According to r²SCAN, Al1 Fe1 Ir1 Zr1 [F-43m] has a wavenumber shift per unit pressure of the highest-lying mode of 2.6 cm-1/GPa, a Grüneisen constant of the highest-frequency vibration of 1.84, a lowest Grüneisen parameter among modes from 50 cm-1 upward of 1.68 and a B0 of 206 GPa.

According to r²SCAN, Ag2GeS3 [Cmc21] has a wavenumber shift per unit pressure of the highest-lying mode of 7.2 cm-1/GPa, a Grüneisen constant of the highest-frequency vibration of 0.97, a lowest Grüneisen parameter among modes from 50 cm-1 upward of 0.8 and a B0 of 56 GPa.

At the r²SCAN level, weberite-type La3TaO7 shows a wavenumber shift per unit pressure of the highest-lying mode of 3.9 cm-1/GPa, a Grüneisen constant of the highest-frequency vibration of 0.57, a lowest Grüneisen parameter among modes from 50 cm-1 upward of 0.1 and a B0 of 125 GPa.

At the r²SCAN level, Al2 Ba1 Zn2 [I4/mmm] shows a wavenumber shift per unit pressure of the highest-lying mode of 6.2 cm-1/GPa, a Grüneisen constant of the highest-frequency vibration of 1.50, a lowest Grüneisen parameter among modes from 50 cm-1 upward of 1.3 and a B0 of 54 GPa.

Experiment gives CaZnSi2O6 (C2/c) a bulk modulus of 109.6 GPa (single crystal, high-pressure single-crystal X-ray diffraction). According to r²SCAN, petedunnite (CaZnSi2O6) [C2/c] has a wavenumber shift per unit pressure of the highest-lying mode of 5.5 cm-1/GPa, a Grüneisen constant of the highest-frequency vibration of 0.59, a lowest Grüneisen parameter among modes from 50 cm-1 upward of 0.19 and a B0 of 112 GPa.

At the r2SCAN+rVV10 level, Bi3Te2S [P-3m1] shows a wavenumber shift per unit pressure of the highest-lying mode of 4.9 cm-1/GPa, a Grüneisen constant of the highest-frequency vibration of 0.69, a lowest Grüneisen parameter among modes from 50 cm-1 upward of -0.2 and a B0 of 30 GPa.

According to r²SCAN, SrCuAs [P63/mmc] has a wavenumber shift per unit pressure of the highest-lying mode of 6.5 cm-1/GPa, a Grüneisen constant of the highest-frequency vibration of 2.03, a lowest Grüneisen parameter among modes from 50 cm-1 upward of 0.1 and a B0 of 62 GPa.

In the lab, CaC6 (R-3m) shows a bulk modulus of 119 GPa (rhombohedral, 300 K, synchrotron x-ray diffraction in diamond-anvil cell). According to r²SCAN, calcium-intercalated graphite (CaC6) has a wavenumber shift per unit pressure of the highest-lying mode of 6.8 cm-1/GPa, a Grüneisen constant of the highest-frequency vibration of 0.55, a lowest Grüneisen parameter among modes from 50 cm-1 upward of -3.3 and a B0 of 119 GPa.

According to r²SCAN, Mg30CdZnO32 [P4/mmm] has a wavenumber shift per unit pressure of the highest-lying mode of 4.5 cm-1/GPa, a Grüneisen constant of the highest-frequency vibration of 1.15, a lowest Grüneisen parameter among modes from 50 cm-1 upward of 0.43 and a B0 of 166 GPa.